According to vdW-DF-cx, neutral titanium on the indium site (Ti_In) in Ti3Rh2In3 in P-62m (24 atoms per supercell) has a density of states within about 0.4 eV of the Fermi energy of 0.856 states/eV per atom.

According to DFT (r2SCAN), SrSi7N10 in Pc has a vibrational free energy at 50 K of 108 meV/atom, a vibrational free energy at 100 K of 107 meV/atom, a vibrational free energy at 200 K of 102 meV/atom, a vibrational free energy at 298 K of 92 meV/atom, a vibrational free energy at 600 K of 35 meV/atom and a vibrational free energy at 1000 K of -90 meV/atom.

According to DFT (r2SCAN), HoPd3S4 in Pm-3n has a volume of 18.4 Å3/atom.

According to DFT (r2SCAN), Tl2SiF6 (thallium(I) hexafluorosilicate) in Fm-3m (remark: without LO-TO splitting) has a highest Γ-point phonon frequency of 713 cm^-1. As measured, it has a highest zone-centre phonon of 690 cm⁻¹ (powder, ATR infrared spectroscopy).

At the DFT (r2SCAN) level, La3BiO3 in C2/m shows a modulus of elasticity in shear of 34.6 GPa, a Young modulus of 91.2 GPa, a Poisson's ratio ν of 0.32, a volumetric mass density of 7.09 g/cm3, a B of 81.4 GPa and an A^U of 0.24.

According to r²SCAN+U, CsUF5 in Imma has a mean Bader basin volume V_Bader of Cs of 37.2 Å^3, a mean Bader basin volume V_Bader of U of 17.9 Å^3 and a mean Bader basin volume V_Bader of F of 18.5 Å^3.

According to SCAN+rVV10, Cd substituting for Al in AlSBr in C2/m (1 in 12) has a total spin magnetic moment of the cell of 1.001 μB and a maximum atom-resolved spin moment of 0.432 μB.

At the DFT (r2SCAN) level, Li3PdGa3O8 in R-3m shows a formation energy of -1.84 eV/atom.

At the r²SCAN+rVV10 level, a film of ZnSe (100) on Cu2HgGeS4 (001) shows a work of separation of 1.10 J m⁻², a minimum distance across the interface d_min of 2.38 angstrom and an interfacial dipole energy of 0.638 eV.

According to r²SCAN+rVV10, Cs2SrBr2Cl2 in I4/mmm has an electron DOS effective mass of 0.40 m0, an effective density of states at the conduction band edge at 300 K of 6.4e+18 cm^-3, a CB1–CB2 separation of 0.55 eV, a hole effective mass m_p* of 4.8 m0, a m_h* (DOS) of 8.4 m0 and a N_v at 300 K of 6.1e+20 cm^-3.

According to r²SCAN shifted to the HSE06 gap, ScHS in P-6m2 has a calculated energy difference ΔE (absorption onset minus band gap) of 0.01 eV, a direct absorption onset at α = 10 μm⁻¹ of 2.71 eV, a direct contribution to the absorption coefficient at 589 nm of 6.7 per μm and a theoretical maximum power conversion efficiency of a 0.5 μm thick solar cell from direct absorption of 28.3 %.

At the r²SCAN+rVV10 level, the (1-10) surface of Nd2(C2O4)3·6H2O in P-1 (ending in H over half a plane of O2H2, H, H, half a plane of O, H, half a plane of O, NdOH (out of NdO2H2), O and CO2) shows a H surface-atom displacement along the outward normal, referenced to the slab center of 0.23 angstrom.